Simulation summary

At the DFT (r2SCAN) level, rock-salt VC (space group Fm-3m) (+0.8% biaxial strain in the (001) plane) shows a theoretical bandgap energy of 0.0 eV. Experimentally, unstrained VC (NaCl type, Fm-3m) has a band gap of 0 eV (a metal, no gap). According to r2SCAN+rVV10, CsAuP (space group Cmce, #64) has a total magnetic moment per atom of 0.0 μB/atom. At the hybrid DFT (HSE06) level, Sn2BrF3 (space group P-3m1) shows a ΔH_f of -1.9 eV per atom. At the SevenNet-0 (machine-learned potential) level, PtNi₇Si₄ (space group Pmm2, #25) shows a frequency of the lowest Γ-point optical mode (negative values denote imaginary frequencies) of -62.78 cm^-1. At the hybrid DFT (HSE06) level, Lu₃O₄Cl (space group R3̄m, #166) shows a theoretical bandgap energy of 5.2 eV. At the r2SCAN linear response, mean field level, rutile CrO2 (space group P42/mnm) (transition: Curie) shows a T_C^MFA (linear response) of 1053 K. At the r2SCAN+rVV10 level, CsSbSe₂ (space group P2₁/c, #14) shows an energy change ΔE on giving off solid Se of 0.68 eV per atom and a relative mass loss Δm/m_0 for the first Se removal step of 19.1 %. According to AM05, Al₃As₂Sb (space group I4̄m2, #119) has a hole eff. mass (directional harmonic avg.) of 0.208 m_e, a polycrystalline shear modulus in the Voigt-Reuss-Hill approximation of 35.43 GPa, an E_Hill of 89.59 GPa, a stiffness matrix element C11 of 118.1 GPa and a stiffness matrix element C12 of 25.88 GPa. At the MACE-MPA-0 (machine-learned potential) level, RbO₃Cl (space group R3m, #160) (remark: doubtful: it relaxed to a cell whose proportions differ from the given one's by over 8%) shows a mean atomic volume of 20 Å³ per atom. Experiment gives it a volume of 17.51 Å³/atom (diffraction). At the HSE06@PBE level, LuAlHfO₅ (space group Amm2, #38) (at 4 GPa) shows a theoretical bandgap energy of 5.7 eV. At the r2SCAN+rVV10 level, Tl₂PbSnS₄ (space group P2₁, #4) shows a ρ of 6.63 g/cm3 and a cohesive energy E_c of 3.48 eV per atom. According to PET-OMAD-S (machine-learned potential), Sc₃In₂N₅ (space group R3̄m, #166) (+1.2% biaxial strain in the (0001) plane) has a ΔE vs. the undeformed cell of 4.375 meV/atom and a mean in-plane stress (negative in compression) of 4.885 GPa. According to r2SCAN+rVV10, BaAcTe₂ (space group P4/mmm, #123) has a total magnetic moment per atom of 0.0 μB/atom. According to DFT (PBE), Ag₂As₂S₃Te₃ (space group Cm, #8) (+0.5% biaxial strain in the (001) plane) has a lattice constant a of 10.97 Å, a b of 8.309 Å, a lattice parameter c of 8.469 Å, a ρ of 4.542 g/cm3, an average nearest-neighbour interatomic distance of 2.478 Å and a shortest Ag nearest-neighbour distance of 2.580 Å. According to r2SCAN+rVV10, V6NiGa (space group Pm-3) has a maximum on-site magnetic moment of 0.31 μ_B, a volume magnetization μ_0M of 0.32 T, an unsigned degree of spin polarisation at E_F of 39 % and a min(E_non-FM) − E_FM of 9 meV per magnetic atom. At the SevenNet-l3i5 (machine-learned potential) level, NaLiTi₄O₆ (space group P3̄m1, #164) (1 + 1 superlattice) shows a stiffness matrix element C44 of 50.18 GPa, a polycrystalline Poisson's ratio ν (Hill average) of 0.350, a polycrystalline longitudinal sound velocity of 6.417 km/s, an isotropic aggregate V_S of 3.080 km/s and an elastic-constant Debye temperature T_D of 479.9 K.